{"compound": "LiTiSi2O6", "space_group": "C2/c, #15", "method": "r2SCAN+U", "valence-band hole effective mass at an angle of 2° to c [m₀]": 9.1, "effective hole mass parallel to b [m₀]": 15}
{"compound": "Rb3CePm2Se6", "space_group": "C2/m, #12", "method": "r2SCAN+rVV10", "magnetic moment at the cerium sites with the 4f moments of promethium omitted [Bohr magnetons]": 1.01}
{"compound": "ZnTe", "space_group": "F-43m", "system": "+4.5% shear strain between [001] and [110]", "expt.": "unstrained ZnTe (zinc blende, F-43m): highest zone-centre phonon 177 cm⁻¹ (single crystal, 300 K, off-resonance Raman)", "method": "PBEsol", "remark": "without LO-TO splitting", "highest Γ-point phonon frequency [cm^-1]": 185}
{"compound": "Rb2PdH6", "space_group": "Fm-3m, #225", "method": "LDA", "remark": "doubtful", "direction-averaged hole mass mh (harmonic mean) [m₀]": 1.810}
{"compound": "BaCaPdO3", "space_group": "C2/m, #12", "method": "r²SCAN", "E_above_hull [meV per atom]": 50, "E_coh [eV/atom]": 5.04, "ρ_calc [g cm⁻³]": 6.03}
{"compound": "Sr6ScAl(BO3)6", "space_group": "R-3", "system": "La on Sr's site", "method": "HSE06", "remark": "further charges may be stable", "transition level (-/+) above Ev [eV]": 5.81, "transition level (-/+) below Ec [eV]": 1.08, "transition level (3-/-) above Ev [eV]": 6.50, "transition level (3-/-) below Ec [eV]": 0.39}
{"compound": "ZrPdAs2", "space_group": "P4/nmm, #129", "method": "r²SCAN", "N(EF) [per eV per atom]": 0.58}
{"compound": "Ca4Cr7Al51", "space_group": "P-3m1, #164", "method": "r²SCAN", "logarithmic volume derivative of the magnetic moment": 10.1, "B [GPa]": 81.2}
{"compound": "Ti2Pt2GaSb", "space_group": "I-42d", "system": "(001) surface, ending in half a plane of Pt over Ti2GaSb, from the bulk band edges", "method": "HSE06", "surface electron affinity (EA) [eV]": 3.44}
{"compound": "RbAgSe4", "space_group": "P212121", "system": "Ag vacancy", "method": "r2SCAN+rVV10 with HSE06 band edges", "remark": "From another starting structure this defect rearranged the whole cell, so a lower form exists, its energies are upper limits, and its levels may be wrong", "number of unpaired electrons in the +1 charge state": 0.00, "number of unpaired electrons in the 0 charge state": 1, "number of unpaired electrons in the -1 charge state": 0.00}
{"compound": "PtPdTl", "space_group": "C2/m", "method": "optB86b-vdW", "computed energy band gap [eV]": 0.00}
{"compound": "tin(II) selenide", "space_group": "Fmm2, #42", "method": "r2SCAN+rVV10", "computed monolayer band gap [eV]": 1.45, "computed monolayer band gap with spin-orbit coupling [eV]": 1.36}
{"compound": "CaRhAl4", "space_group": "Pmma, #51", "method": "r²SCAN", "heat of formation [eV/atom]": -0.64}
{"compound": "BaPd4Ge4", "space_group": "I4/m, #87", "method": "r²SCAN", "elastic modulus c11 [GPa]": 125, "elastic modulus c12 [GPa]": 86.7, "elastic modulus c13 [GPa]": 53.8, "elastic modulus c33 [GPa]": 191, "elastic modulus c44 [GPa]": 16.7, "elastic modulus c66 [GPa]": 47.1}
{"compound": "ZrCuSn2", "space_group": "P4/nmm, #129", "system": "(101) facet, Sn-terminated, with CuSn beneath", "method": "r²SCAN", "γ_surf [J/m^2]": 1.24}
{"compound": "magnesium sulphate", "space_group": "Pnma, #62", "method": "HSE06", "computed minimum direct band gap [eV]": 7.98}
{"compound": "InUCl5", "space_group": "C2/c, #15", "method": "r2SCAN+U", "n(Cl 3p) per atom summed over filled states": 5.3, "occupied Cl 3p band center relative to the valence band maximum [eV]": -2.43}
{"compound": "niobium monoarsenide", "space_group": "I4_1md, #109", "expt.": "volume 17.39 Å³/atom (diffraction)", "method": "revPBE0", "mean atomic volume [Å³/atom]": 17.3}
{"compound": "ErPdGa2", "space_group": "Cmcm, #63", "method": "r²SCAN", "bulk modulus [GPa]": 112}
{"compound": "In4AlPN4", "space_group": "Imm2, #44", "method": "r²SCAN", "enthalpy of mixing ΔH_mix from the Imm2 end members In4AlP5 and In4AlN5 [meV per atom]": 99.18}
{"compound": "Ca2ScGaS5", "space_group": "Cmc2_1, #36", "method": "r²SCAN", "bulk modulus [GPa]": 55}
{"compound": "SmNiRuGe2", "space_group": "I-4m2, #119", "system": "at 1.5 GPa", "method": "HSE06", "mean atomic volume [Å³/atom]": 17.6}
{"compound": "NaLiZnSe2", "space_group": "P3m1", "method": "mBJ", "direction-averaged hole mass mh (harmonic mean) [m₀]": 0.836}
{"compound": "Ni5Pt3", "space_group": "I-4m2", "method": "MACE-MPA-0 (machine-learned potential)", "frequency of the lowest Γ-point optical mode (negative values denote imaginary frequencies) [cm^-1]": 90.05}
{"compound": "SrCu5Ge2", "space_group": "Immm, #71", "method": "r²SCAN", "spectral extent of optical hyperbolicity [eV]": 0.00, "mean ε2 over 800–2500 nm (interband only, no Drude term)": 28}
{"compound": "RbBaBi", "space_group": "P4/nmm, #129", "method": "PBEsol", "remark": "doubtful", "direction-averaged hole mass mh (harmonic mean) [m₀]": 0.982}
{"compound": "KAuCl2", "space_group": "R-3m, #166", "method": "r2SCAN+rVV10", "mean Bader charge on potassium atoms [e]": 0.86, "mean Bader charge on gold atoms [e]": 0.31, "mean Bader charge on chlorine atoms [e]": -0.59}
{"compound": "Hf3Rh2In3", "space_group": "P-62m", "method": "r²SCAN", "nearest-neighbour bond length d(Hf–Rh) [Å]": 2.76, "nearest-neighbour bond length d(Rh–In) [Å]": 2.92}
{"compound": "elemental silicon", "system": "Te–C defect pair (Te_Si–C_i)", "method": "HSE06", "remark": "the host may rearrange around Te_Si–C_i(0)", "pairing energy (positive = bound) for EF at the CBM [eV]": 1.52, "pairing energy (positive = bound) for neutral defects [eV]": 1.65}
{"compound": "bcc sulphur hexafluoride", "space_group": "Im-3m, #229", "system": "at 4 GPa", "method": "MGGAC", "computed energy band gap [eV]": 8.20}
{"compound": "Ti20.6Nb7.9La4.3O67.3 glass", "method": "r2SCAN+rVV10", "remark": "a learned potential made the glass; this method failed its lab check; its conductivities tend to be low", "Allen-Feldman thermal conductivity at 600 K [W/(m K)]": 1.13}
{"compound": "tritin tetraoxide", "space_group": "P2_1/c, #14", "system": "neutral Sn vacancy defect, site 4e at 0.33 0.0 0.71, Sn-rich", "method": "r2SCAN+rVV10", "formation energy [eV]": 5.11}